Simulation summary

Ag2Cr2S6Ti [P-31m, trigonal] was studied in r2SCAN meta-GGA (remark: without LO-TO splitting), where its maximum zone-center phonon frequency (no LO-TO splitting) equals 347 cm-1.

Within r2SCAN meta-GGA, SrLaAg2 [Amm2] is found to have a ħω_p of 3.51 eV, a root-mean-square Fermi velocity of 4.38 ×10⁵ m/s, a product of electrical resistivity ρ and carrier mean free path λ of 18.3 ×10⁻¹⁶ Ω m², a ħω_p,min of 2.75 eV, a largest intraband plasma frequency of 4.15 eV and a figure of merit ρλ along the optimal transport axis of 12.8 ×10⁻¹⁶ Ω m².

Within r2SCAN meta-GGA, clinocervantite (antimony tetroxide) is found to have a theoretical minimum direct band gap of 2.89 eV and a theoretical band gap including spin-orbit coupling of 2.81 eV. As measured, SbO2 (Pna21) has a band gap of 3.26 eV (powder, UV-vis absorption at room temperature).

W5Y [P2/m, monoclinic] was studied in r2SCAN meta-GGA, where its density of states N(E) averaged over approximately EF ± 0.4 eV equals 0.622 states/eV per atom and its maximum zone-centre phonon frequency ω_max of the modelled cell equals 256.3 cm-1.

A zirconium self-interstitial (Zr_{i}) in wurtsalt N2ZnZr was studied in HSE06 hybrid DFT, where its (+/0) charge transition level above the VBM equals 2.40 eV, its (+/0) charge transition level below the CBM equals 0.81 eV, its (0/-) charge transition level above the VBM equals 2.56 eV, its (0/-) charge transition level below the CBM equals 0.65 eV, its (-/2-) charge transition level above the VBM equals 2.71 eV and its (-/2-) charge transition level below the CBM equals 0.50 eV.

Within mTASK, LiNa3O4Sr2 [Cm, monoclinic] is found to have an average electron effective mass of 0.51 mₑ.

Within r2SCAN meta-GGA, Nb3S6Y [P63/mcm, hexagonal] (at 600 K) is found to have a lattice thermal conductivity along the a axis of 6.9 W/mK, a lattice thermal conductivity along the b axis of 6.9 W/mK and a c-axis lattice thermal conductivity of 3.0 W/mK.

Within r²SCAN+U, Fe2O12S4Sr [P2/m, monoclinic] (at 600 K) is found to have a cubic force at classical thermal amplitudes (% of harmonic) of 21, a percentage contribution of four-phonon processes to the scattering of heat-carrying phonons of 27 and a percentage of κ_lat carried by phonon coherences of 30.

CuS2SrTeY [Cmcm, orthorhombic] was studied in r²SCAN+rVV10 (remark: elastically unstable), where its C44 equals -13.4 GPa, its C55 equals 29.4 GPa and its C66 equals 35.7 GPa.

The (101) surface plane of Al5Cu [P4/mmm, tetragonal] (5.4 Å film) was studied in DFT (PBEsol), where its density of states N(E) averaged over approximately EF ± 0.2 eV equals 0.496 states/eV per atom.

C3H5CdNO2S [P212121, orthorhombic] was studied in r²SCAN+rVV10 and r²SCAN, where its C11 equals 69.1 GPa, its C12 equals 30.1 GPa, its C13 equals 18.5 GPa, its C22 equals 74.4 GPa, its C23 equals 21.1 GPa and its C33 equals 51.4 GPa.

Within r2SCAN meta-GGA, Y12Co6Pd [Im-3] is found to have a number of electrons outside the atoms per formula unit of 1.50.